Calculated properties

Calculations on Ta4SiC2 (Cmcm) with DFT (r2SCAN) yield an electronic density of states at the Fermi level N(EF) of 0.30 per eV per atom. Calculations on amorphous Si0.79Sc0.21O1.402N0.329 with hybrid DFT (HSE06) (remark: a learned potential made the glass) yield a calculated bandgap energy with band tails included of 4.680 eV. With hybrid DFT (HSE06), we obtain for InGaS3 (Cc) a calculated energy band gap of 2.38 eV. In experiments on InGaS3 (P61), the band gap is 2.73 eV (imaging spectroscopic ellipsometry). Calculations on the point defect Cl_O in amorphous Sr20Ti20O60 (at.%) (mean over sites) with DFT (r2SCAN) (remark: the same calculation in HSE06 failed its lab check; a learned potential made the glass) yield a trap level Et − Ev (+/0) of 3.17 eV, an acceptor ionization energy (0/−) of 3.53 eV and a trap level Et − Ev (+/−) of 3.35 eV. With r2SCAN+rVV10, we obtain for CrAuSe4 (P2/m) a mean atomic volume of 22.0 Å³ per atom. With DFT-PBEsol, we obtain for VNbMoMn (P42/mmc) a ρ of 8.731 g/cc, a mean nearest-neighbour distance of 2.631 Å, a lattice parameter a of 4.290 Å, a lattice parameter c of 6.093 Å and a mean bond length between the Nb site and its 8 nearest neighbours of 2.631 Å. With r2SCAN+U, we obtain for wolframite-type FeVO4 (P2/c) a hole effective mass mh* at 32° from the (100) normal of 1.1 mₑ, a hole band mass in a direction inclined at 32° to [001] of 2.4 mₑ and a mh* (∥ b) of 3.4 mₑ. With DFT (r2SCAN), we obtain for Ta2VRh (P4/mmm) a ΔHf of -0.33 eV/atom. Calculations on GaSi3C3N (Pm) with DFT (r2SCAN) yield a ΔHf of -0.40 eV/atom. Calculations on SrPbO3 (I4/mcm) (on the lattice of SrRuO3) with HSE12s yield a calculated energy band gap of 2.39 eV. In the lab, unstrained SrPbO3 (Pnma) shows a band gap of 1.76 eV (optical). Calculations on Na4In3RuO8 (R-3m) with DFT (r2SCAN) yield a ΔHf of -1.72 eV/atom. Calculations on MgTeCl6 (C2/m) with hybrid DFT (HSE06) yield a calculated energy band gap of 3.23 eV. With BEEF-vdW, we obtain for alpha-ThSi2-type LaSi2 a lattice parameter a of 4.339 Å and a lattice parameter c of 13.812 Å. In the lab, it shows a = 4.272, c = 13.72 Å (ThSi2 type). Calculations on CuTi4S8 (F-43m) with DFT (r2SCAN) yield a bulk modulus K of 75 GPa. With DFT-PBEsol, we obtain for In2AlP2As (Cm) (at 1.5 GPa) a minimum optical phonon frequency ω_min at the Γ point (imaginary modes negative) of 39.85 cm^-1. Calculations on C12H10Co2O11S2 (C2/c) with r2SCAN+rVV10 yield a B/G of 2.84, a compressional wave velocity of 5.19 km s⁻¹, a transverse elastic wave velocity vt of 2.54 km s⁻¹, an average sound velocity of 2.85 km s⁻¹, a Debye temperature of 392 K and a κL,min of 1.2 W/m-K. Calculations on Ca2Co2Si2C (C2/m) with DFT (r2SCAN) yield a relative change in magnetic moment per unit volumetric strain, (dM/M)/(dV/V) of 5.40 and an inverse volume compressibility of 91.2 GPa. With DFT (r2SCAN), we obtain for RbKRe2O8 (C2/m) a hull distance of 42 meV/atom, an atomisation energy per atom of 5.29 eV/atom, a ρ of 4.65 g/cc and a DFT+SOC formation energy of -1.999 eV/atom. With r2SCAN+U+rVV10, we obtain for FeSO3·3H2O (P21/c) a single-crystal elastic constant C44 of 26.5 GPa, a single-crystal elastic constant C55 of 22.8 GPa, a single-crystal elastic constant C66 of 16.4 GPa, a single-crystal elastic constant C15 of 7.5 GPa, a single-crystal elastic constant C25 of -6.6 GPa and a single-crystal elastic constant C35 of 0.1 GPa. With DFT (r2SCAN), we obtain for AgGa5 (P4/mmm) an Ag 4d partial density of states at the Fermi level per eV per Ag atom of 0.063, a Ga 4s partial density of states at the Fermi level per eV per Ga atom of 0.13 and a Ga 4p partial density of states at the Fermi level per eV per Ga atom of 0.27. Calculations on Y7Fe4C9 (C2/m) with DFT (r2SCAN) yield a dNN(C–C) of 1.33 Å, a shortest Fe–C distance of 1.78 Å and a shortest Y–C distance of 2.44 Å. With HSE06 + spin-orbit coupling, we obtain for CB electrons in In2GaAlTe4 (C2) a thermopower at room temperature for a doping level of 1e+18 cm⁻³ of -554 μV K⁻¹, a thermopower at room temperature for a doping level of 1e+19 cm⁻³ of -361 μV K⁻¹, a thermopower at room temperature for a doping level of 1e+20 cm⁻³ of -195 μV K⁻¹ and a thermopower at room temperature for a doping level of 1e+21 cm⁻³ of -54 μV K⁻¹. With DFT (r2SCAN), we obtain for IrSnAs (P21/c) a ΔHf of -0.34 eV/atom. With DFT (r2SCAN), we obtain for ScCrRh2 (P4/mmm) a Drude plasma frequency of 3.82 eV, a vF,rms of 3.58 ×10⁵ m/s, a ρλ of 13.2 ×10⁻¹⁶ Ω m², a lowest plasma frequency ωp of 3.40 eV, a largest principal value of ωp of 4.01 eV and a product of bulk resistivity and mean free path (ρ0λ) along the optimal axis of 12.2 ×10⁻¹⁶ Ω m². Calculations on pyrochlore Hg2Ni2SF6 with r2SCAN+U yield a separation of the two highest valence bands in the VBM spin channel of 0.07 eV. With MACE-MPA-0 (machine-learned potential), we obtain for the point defect Pt_Ge⁰ (site 1 of 3) in Sr2PtZn3Ge4 (P-4m2) (30-atom cell, from the pure elements) an E_form of -0.88 eV. Calculations on YMnFeGe2 (I-4m2) with DFT (r2SCAN) yield a calculated energy band gap of 0.00 eV. With rVV10, we obtain for a sheet of CrAlSe3 (P21/m) (1 layer) a cleavage energy of 0.31 J/m². Calculations on the B_Si–Mg_Si pair in alpha-quartz SiO2 with hybrid DFT (HSE06) (remark: B_Si–Mg_Si(-3) may not be converged) yield a trap level Et − Ev (2−/3−) of 5.20 eV and a trap depth Ec − Et (2−/3−) of 2.58 eV. With DFT (r2SCAN), we obtain for LaAsTe (Pnma) a shear modulus of elasticity of 37 GPa and a Young's modulus (Y) of 92 GPa. Calculations on Ti4VO8 (P1) with r2SCAN+U yield a ρ of 4.12 g/cc and a decomposition energy ΔEd (compound minus competing phases) of 152 meV/atom. With DFT-PBEsol, we obtain for Li8PoTe3 (Pm-3m) a polycrystalline P-wave velocity of 3.580 km s⁻¹, a vt (polycrystal) of 2.140 km s⁻¹ and a ΘD (elastic) of 248.6 K.